Task: estimate the DFT-PBEsol result for Au5Ge (C2/m).
Answer: wavenumber of the lowest-lying optical phonon at the Brillouin zone centre (negative if imaginary) 41.34 cm⁻¹

Task: estimate the DFT-PBEsol result for In₂Al₃As₅ (I4̄m2, #119).
Answer: wavenumber of the lowest-lying optical phonon at the Brillouin zone centre (negative if imaginary) 46.70 cm⁻¹, orientation-averaged phonon thermal conductivity at 300 K 16.57 W m⁻¹ K⁻¹, lattice contribution to the thermal conductivity normal to the c axis at 300 K 19.45 W m⁻¹ K⁻¹ and lattice thermal conductivity (κxx + κyy + κzz)/3 at 300 K with one isotope per element 16.59 W m⁻¹ K⁻¹

Task: estimate the DFT-r2SCAN result for YInGe₂O₇ (C2, #5) (-1% isotropic strain within the (001) plane).
Answer: wavenumber of the lowest-lying optical phonon at the Brillouin zone centre (negative if imaginary) 81.48 cm⁻¹, average electronic part of the relative permittivity 3.434 and polarization-averaged long-wavelength refractive index 1.853

Q: What does rVV10 give for Bi₂OS₂ (P4/nmm, #129)?
A: The wavenumber of the lowest-lying optical phonon at the Brillouin zone centre (negative if imaginary) is 23.91 cm⁻¹.

Task: estimate the PET-OMat-S (machine-learned potential) result for AgCuHgSiTe₄ (I4̄, #82).
Answer: wavenumber of the lowest-lying optical phonon at the Brillouin zone centre (negative if imaginary) 28.64 cm⁻¹

Q: What does PET-OMAD-S+D3(BJ) (machine-learned potential) give for W3MoS3Se5 (P3m1) (-1% biaxial strain in the (0001) plane)?
A: The wavenumber of the lowest-lying optical phonon at the Brillouin zone centre (negative if imaginary) is 22.35 cm⁻¹.

Q: What does rVV10 give for Zn₄TeS₃ (Pm, #6)?
A: The wavenumber of the lowest-lying optical phonon at the Brillouin zone centre (negative if imaginary) is 34.84 cm⁻¹.

Task: estimate the DFT-PBEsol result for Ga₃AlSeTe₅ (Cm, #8).
Answer: wavenumber of the lowest-lying optical phonon at the Brillouin zone centre (negative if imaginary) 27.23 cm⁻¹

Q: What does LDA+SOC give for C3IN (P21/m) (at 3 GPa)?
A: The wavenumber of the lowest-lying optical phonon at the Brillouin zone centre (negative if imaginary) is 53.38 cm⁻¹.

Task: estimate the DFT-r2SCAN result for HfTiAg (I4mm, #107).
Answer: wavenumber of the lowest-lying optical phonon at the Brillouin zone centre (negative if imaginary) 109.4 cm⁻¹

Task: estimate the DFT-PBEsol result for Hf4CoPd (P4/mmm).
Answer: wavenumber of the lowest-lying optical phonon at the Brillouin zone centre (negative if imaginary) 50.14 cm⁻¹

Task: estimate the SOGGA result for CdAl₂ (Fm3̄m, #225).
Answer: wavenumber of the lowest-lying optical phonon at the Brillouin zone centre (negative if imaginary) 207.3 cm⁻¹

Task: estimate the DFT-r2SCAN result for ScAl₅N₆ (P3m1, #156) (+1.5% isotropic strain within the (0001) plane).
Answer: wavenumber of the lowest-lying optical phonon at the Brillouin zone centre (negative if imaginary) 95.72 cm⁻¹, orientation-averaged phonon thermal conductivity at 300 K 93.56 W m⁻¹ K⁻¹, lattice contribution to the thermal conductivity normal to the c axis at 300 K 121.3 W m⁻¹ K⁻¹ and lattice thermal conductivity (κxx + κyy + κzz)/3 at 300 K with one isotope per element 93.63 W m⁻¹ K⁻¹

Q: What does DFT-r2SCAN give for SiSe₂ (P6₃22, #182)?
A: The wavenumber of the lowest-lying optical phonon at the Brillouin zone centre (negative if imaginary) is -133.3 cm⁻¹.

Q: What does DFT-r2SCAN give for wurtzite GaN (P63mc) (+4.5% shear strain between [1-100] and [11-20])?
A: The wavenumber of the lowest-lying optical phonon at the Brillouin zone centre (negative if imaginary) is 140.0 cm⁻¹.

Task: estimate the DFT-PBEsol result for alpha-B (R-3m).
Answer: wavenumber of the lowest-lying optical phonon at the Brillouin zone centre (negative if imaginary) 489.3 cm⁻¹

Task: estimate the DFT-PBEsol result for Hf₅AlC₂ (P6̄m2, #187).
Answer: wavenumber of the lowest-lying optical phonon at the Brillouin zone centre (negative if imaginary) 46.08 cm⁻¹, phonon-induced electrical resistivity parallel to the basal plane at 300 K 25.34 micro-ohm cm, phonon-limited electrical resistivity ρc at 300 K 149.3 micro-ohm cm and mean free path le of conduction electrons at 300 K 7.213 nm

Task: estimate the DFT-r2SCAN result for Sn₂GeSi₅ (Cmm2, #35).
Answer: wavenumber of the lowest-lying optical phonon at the Brillouin zone centre (negative if imaginary) 73.19 cm⁻¹, orientation-averaged phonon thermal conductivity at 300 K 37.43 W m⁻¹ K⁻¹ and lattice thermal conductivity (κxx + κyy + κzz)/3 at 300 K with one isotope per element 42.80 W m⁻¹ K⁻¹

Task: estimate the PET-OMat-S (machine-learned potential) result for Al5P3Sb2 (R3m) (-1.5% biaxial strain in the (10-10) plane).
Answer: wavenumber of the lowest-lying optical phonon at the Brillouin zone centre (negative if imaginary) 35.58 cm⁻¹

Q: What does DFT-PBEsol give for CsAu₂Cl₂I (P2₁/m, #11)?
A: The wavenumber of the lowest-lying optical phonon at the Brillouin zone centre (negative if imaginary) is -54.47 cm⁻¹.

Task: estimate the DFT-r2SCAN result for SrB₆ (Pm3̄m, #221) (uniaxially strained by -1.5% along [110]).
Answer: wavenumber of the lowest-lying optical phonon at the Brillouin zone centre (negative if imaginary) 162.7 cm⁻¹

Task: estimate the DFT-PBEsol result for RbBaP (F4̄3m, #216).
Answer: wavenumber of the lowest-lying optical phonon at the Brillouin zone centre (negative if imaginary) 86.51 cm⁻¹ and birefringence Δn (ne − no) 0.000

Task: estimate the DFT-PBEsol result for tetragonal BaWO₄ (-1% isotropic strain within the (001) plane).
Answer: wavenumber of the lowest-lying optical phonon at the Brillouin zone centre (negative if imaginary) 56.47 cm⁻¹, average electronic part of the relative permittivity 3.565, polarization-averaged long-wavelength refractive index 1.888 and birefringence Δn (ne − no) 0.003
In experiments on unstrained BaWO4 (I41/a), the refractive index is 1.84.

Task: estimate the DFT-PBEsol result for alpha-Zn₂V₂O₇ (+1% isotropic strain within the (001) plane).
Answer: wavenumber of the lowest-lying optical phonon at the Brillouin zone centre (negative if imaginary) 74.16 cm⁻¹, average electronic part of the relative permittivity 4.429 and polarization-averaged long-wavelength refractive index 2.105